r²SCAN run on RbLaF4 (rubidium lanthanum fluoride) [No. 62] (remark: without LO-TO splitting) finished: highest-frequency Γ mode without LO–TO splitting = 403 cm-1
PBEsol run on ordered Hf0.5Zr0.5O2 [No. 7], biaxially strained by -1% in the (001) plane (remark: without LO-TO splitting) finished: highest-frequency Γ mode without LO–TO splitting = 730 cm-1
r²SCAN run on RbHgBiF6 (rubidium mercury bismuth fluoride) [No. 149] (remark: without LO-TO splitting) finished: highest-frequency Γ mode without LO–TO splitting = 415 cm-1
PBEsol run on Ga2AlIn2N5 (gallium aluminum indium nitride) [No. 160] (remark: without LO-TO splitting) finished: highest-frequency Γ mode without LO–TO splitting = 775 cm-1
PBEsol run on Al4NAs2Sb [No. 82] (remark: without LO-TO splitting) finished: highest-frequency Γ mode without LO–TO splitting = 555 cm-1
PET-OMat-S (machine-learned potential) run on YCrF6 [R-3], -4.5% biaxial strain in the (0001) plane, other dimensions held (remark: without LO-TO splitting) finished: highest-frequency Γ mode without LO–TO splitting = 599 cm-1
r²SCAN run on Ca4N2HBr [No. 166] (remark: without LO-TO splitting) finished: highest-frequency Γ mode without LO–TO splitting = 822 cm-1
r²SCAN run on intermetallic MgTiIrAl [No. 216] (remark: without LO-TO splitting) finished: highest-frequency Γ mode without LO–TO splitting = 373 cm-1
r²SCAN run on Cd5Mg2STe6 [No. 160], (0001) plane strained biaxially by +2.4%, remaining dimensions unchanged (remark: without LO-TO splitting) finished: highest-frequency Γ mode without LO–TO splitting = 348 cm-1
HSE06 run on Pb2Sb2O7 [No. 12] (remark: without LO-TO splitting) finished: highest-frequency Γ mode without LO–TO splitting = 817 cm-1
PET-MAD-S 1.6 (machine-learned potential) run on intermetallic TiIr2 [No. 62] (remark: without LO-TO splitting) finished: highest-frequency Γ mode without LO–TO splitting = 289 cm-1
r2SCAN+U+rVV10 run on K2Mn3Cl8 (potassium manganese chloride) [No. 12] (remark: without LO-TO splitting) finished: highest-frequency Γ mode without LO–TO splitting = 257 cm-1
r²SCAN run on ZnY6Si2S14 [No. 143] (remark: without LO-TO splitting) finished: highest-frequency Γ mode without LO–TO splitting = 563 cm-1
PBEsol run on AuK5O2Te [No. 123] (remark: without LO-TO splitting) finished: highest-frequency Γ mode without LO–TO splitting = 596 cm-1
PBEsol run on intermetallic Sr2Zn3Al5 [No. 115] (remark: without LO-TO splitting) finished: highest-frequency Γ mode without LO–TO splitting = 336 cm-1
PBEsol run on MgCdCu3Al [P63mc] (remark: without LO-TO splitting) finished: highest-frequency Γ mode without LO–TO splitting = 385 cm-1
PBEsol run on Cs2HgGeS4 [C2] (remark: without LO-TO splitting) finished: highest-frequency Γ mode without LO–TO splitting = 388 cm-1
r²SCAN run on La2O3 (lanthanum oxide) [No. 60] (remark: without LO-TO splitting) finished: highest-frequency Γ mode without LO–TO splitting = 512 cm-1; vs experiment: La2O3 (P-3m1): highest zone-centre phonon = 408 cm⁻¹ (single crystal, Raman spectroscopy)
r²SCAN run on SnAuAgIn [I-4m2] (remark: without LO-TO splitting) finished: highest-frequency Γ mode without LO–TO splitting = 136 cm-1
r²SCAN run on Hg4Be2TeSe5 [No. 8], biaxially strained by -4.5% in the (001) plane (remark: without LO-TO splitting) finished: highest-frequency Γ mode without LO–TO splitting = 536 cm-1
r²SCAN run on La2PdCuGe2 [P-6m2], at 3 GPa (remark: without LO-TO splitting) finished: highest-frequency Γ mode without LO–TO splitting = 239 cm-1
SevenNet-0 (machine-learned potential) run on intermetallic Pt2AgAu [No. 10] (remark: without LO-TO splitting) finished: highest-frequency Γ mode without LO–TO splitting = 170 cm-1
r²SCAN run on Gd3AuO6 (gadolinium gold oxide) [No. 2] (remark: without LO-TO splitting) finished: highest-frequency Γ mode without LO–TO splitting = 635 cm-1
HSE06 run on Cu3Au-type Cu3Pd, external pressure of 1.5 GPa (remark: without LO-TO splitting) finished: highest-frequency Γ mode without LO–TO splitting = 233 cm-1